When ZnAl2SnO6 (space group P-3m1, #164) (+2.4% equibiaxial strain in (0001)) is calculated with rev-vdW-DF2, the softest optical mode frequency at q = 0 (negative if unstable) is 55.74 cm⁻¹.
When MnTiF6 (space group Fm-3m) is calculated with PBEsol+SOC, the maximum local spin moment is 4.548 Bohr magnetons and the maximum on-site orbital magnetic moment (absolute value) is 0.000 Bohr magnetons.
We ran r²SCAN on Ba3TeO6 (211) (space group I4/m, #87) and found that its surface energy σ is 0.80 J m⁻².
Experimentally, C6H7FO3 (P1) has a = 5.172, b = 5.281, c = 6.082 Å (150 K, X-ray diffraction, on the paper's own axes). When C6H7FO3 (space group P1) is calculated with HSE06+D3, the unit cell dimension c is 6.043 Å, the volumetric mass density is 1.724 g/cm^3 and the average nearest-neighbor distance is 1.164 Å.
We ran HSE on LaH2Br (space group R-3m, #166) and found that its theoretical Eg^dir is 3.50 eV and its theoretical Eg^SOC is 3.16 eV.
When P63mc Ru7B3(0001) on P63/mmc BN(0001) is calculated with r2SCAN+rVV10, the shortest distance across the interface is 2.29 Å and the interface dipole is 1.12 eV.
We ran HSE06 + spin-orbit coupling on mobile electrons in SrAg2SnS4 (space group I222, #23) and found that its Seebeck coefficient (1e+18 cm⁻³ doping, 300 K) is -340 μV K⁻¹, its Seebeck coefficient (1e+19 cm⁻³ doping, 300 K) is -158 μV K⁻¹ and its Seebeck coefficient (1e+20 cm⁻³ doping, 300 K) is -44 μV K⁻¹.
When amorphous silicon aluminum oxynitride (Al/(Si+Al) = 0.21, N/(N+O) = 0.51) is calculated with r2SCAN+rVV10 (remark: a learned potential made the glass), the specific mass is 2.84 g/cm^3.